Computed values

Compound & Space group & Case & Theory & Remark & Result & measured \\
\hline
C8H6S2 & P21/c & +1.5% uniaxial strain along [001] & HLE17 & - & electron effective mass 3.86 electron masses & - \\
KBiTi2O6 & P4mm & - & PBEsol & - & lowest optical phonon at the zone centre (negative if imaginary) 65.32 cm⁻¹ & - \\
Ba8IrPdAu2 & #10 & - & r²SCAN & - & states at the Fermi level per eV per atom of its element (Ba 5d) 0.47; states at the Fermi level per eV per atom of its element (Ir 5d) 0.11; states at the Fermi level per eV per atom of its element (Pd 4d) 0.042; states at the Fermi level per eV per atom of its element (Au 5d) 0.015 & - \\
YHf3N4 & Cmmm & (201) surface & r²SCAN & - & work function 1.77 eV & - \\
Cs4KHg3F12 & Im-3m & - & HSE06 & - & calculated band gap 0.00 eV & - \\
BaF2(110)/BaBiO3(111) interface & - & - & r2SCAN+rVV10 & - & work of separation 0.694 J/m²; shortest distance across 2.54 Å; interface dipole -1.89 eV & - \\
cubic Y2O3 & #206 & Ge–Si complex (Ge(Y)–Si(Y)) & HSE06 & some electrons of Ge_Y(-3) may be the host's own; some electrons of Si_Y(-2) may be the host's own & binding energy (positive if they attract) (Fermi level at the conduction band's bottom) -0.38 eV & - \\
GaAlSe3 & - & two-dimensional crystal & HSE06 & - & electron affinity 4.22 eV & - \\
ordered PbS0.5Se0.5 & #12 & - & HSE12s & - & calculated smallest direct gap 0.735 eV & PbS0.5Se0.5 (alloy, Fm-3m): band gap = 0.33 eV (300 K) \\
ordered Mg0.25Cd0.75Te & #215 & Te hopping between interstitial positions, path: the easiest & r2SCAN+rVV10 on a learned potential's paths & - & migration barrier 0.13 eV & - \\
TiPtBi & #166 & - & r2SCAN+rVV10 & - & interband ε2 (3 eV) 18; interband ε2 (5 eV) 11 & - \\
ordered NbW0.5Mo0.5C2 & #8 & - & PBEsol & - & elastic Debye temperature 639.3 K & - \\
Ba4Ag5Au2 & #10 & - & r²SCAN & - & volume 30.6 Å³ per atom & - \\
Mg4TeSe2S & P-4m2 & - & r2SCAN+rVV10 & - & mean phonon frequency (Mg) 246 cm-1; mean phonon frequency (Te) 98 cm-1; mean phonon frequency (Se) 134 cm-1; mean phonon frequency (S) 228 cm-1 & - \\
Sr2PtRuO6 & #12 & calculated at 600 K & r²SCAN & - & lattice thermal conductivity 2.8 W/(m K); isotopically pure lattice thermal conductivity 2.8 W/(m K); lattice thermal conductivity in 100 nm grains 2.2 W/(m K); lattice thermal diffusivity 0.98 mm²/s; isochoric heat capacity 2.87 MJ/(m³ K); heat capacity weighted anharmonic linewidth percent of frequency 4.9 & - \\
Ga2O3 & P63/mmc & - & r²SCAN & - & mean phonon frequency (Ga) 230 cm-1; mean phonon frequency (O) 478 cm-1 & - \\
PdScF6(0 1 0) & #2 & outermost layer F, subsurface 2 F, from the bulk band edges & r²SCAN & - & surface electron affinity 7.76 eV & - \\
Y2VCoSi2C & Cm & - & r²SCAN & - & quadrupole coupling size (Co) 14.4 MHz; highest NQR line (Co) 2.77 MHz; field gradient Vzz (C) -2.64 ×10²¹ V/m²; field gradient's asymmetry (C) 0.38 & - \\
Fr2ZnGe & #63 & - & r²SCAN & - & calculated band gap 0.34 eV & - \\
Y2Te3 & #12 & - & HSE06 & - & calculated least direct gap 1.86 eV; calculated band gap with spin-orbit coupling 0.81 eV; calculated least direct gap with spin-orbit coupling 1.76 eV & - \\
CsK2Bi & #225 & - & r2SCAN shifted to the HSE06 gap + spin-orbit coupling & - & refractive index at long wavelengths 2.87; electronic permittivity 8.26; refractive index at 589 nm 3.35; onset of direct absorption at 1 per μm 0.74 eV; calculated onset above band gap 0.10 eV; onset of direct absorption at 10 per μm 1.58 eV & - \\
BaHfSe3 & Cmcm & - & r2SCAN+rVV10 & - & hole mass (along a) 0.47 m_e; hole mass (along c) 0.53 m_e & - \\
TiGeTe6 & #12 & - & r2SCAN+rVV10 & - & rms displacement along one axis at 298 K (Ti) 0.099 Å; rms displacement along one axis at 298 K (Ge) 0.114 Å; rms displacement along one axis at 298 K (Te) 0.122 Å & - \\
ZnPdF6 & #148 & calculated at 300 K & r²SCAN & - & lattice thermal conductivity 7.0 W/(m K); isotopically pure lattice thermal conductivity 7.0 W/(m K); lattice thermal conductivity in 100 nm grains 5.2 W/(m K); lattice thermal diffusivity 2.5 mm²/s; isochoric heat capacity 2.81 MJ/(m³ K); heat capacity weighted anharmonic linewidth percent of frequency 2.7 & - \\
Sc3Cu3Bi4 & #220 & - & r²SCAN & - & mean Bader charge (Sc) 1.55 e; mean Bader charge (Cu) -0.59 e; mean Bader charge (Bi) -0.72 e & - \\
Li2CeMoO4 & #119 & - & HSE06 & - & sizes of the largest moments within atomic spheres (Mo) 1.68 μB; sizes of the largest moments within atomic spheres (Ce) 0.91 μB & - \\
CaB3O4(OH)3·H2O & #4 & - & r²SCAN & - & hole mass (at 3° from c) 7.4 m_e; hole mass (along b) 14 m_e & - \\
Cs2SnPoSe2 & #12 & - & r2SCAN+rVV10 & - & energy above hull 11 meV/atom; cohesive energy 3.13 eV/atom; density 4.98 g/cm³; formation energy with spin-orbit coupling -0.966 eV/atom & - \\
InPO4 & #141 & - & r²SCAN & - & electron effective mass 0.37 electron masses & - \\
Cs5AuBr4 & I4/mmm & - & PBEsol & - & volume 46.3 Å³ per atom & - \\
SrAgCuZn & R3m & - & HSEsol & - & calculated band gap 0.00 eV & - \\
Na4CoO3 & #9 & - & r2SCAN+U & - & mean Bader charge (Na) 0.84 e; mean Bader charge (Co) 0.99 e; mean Bader charge (O) -1.45 e & - \\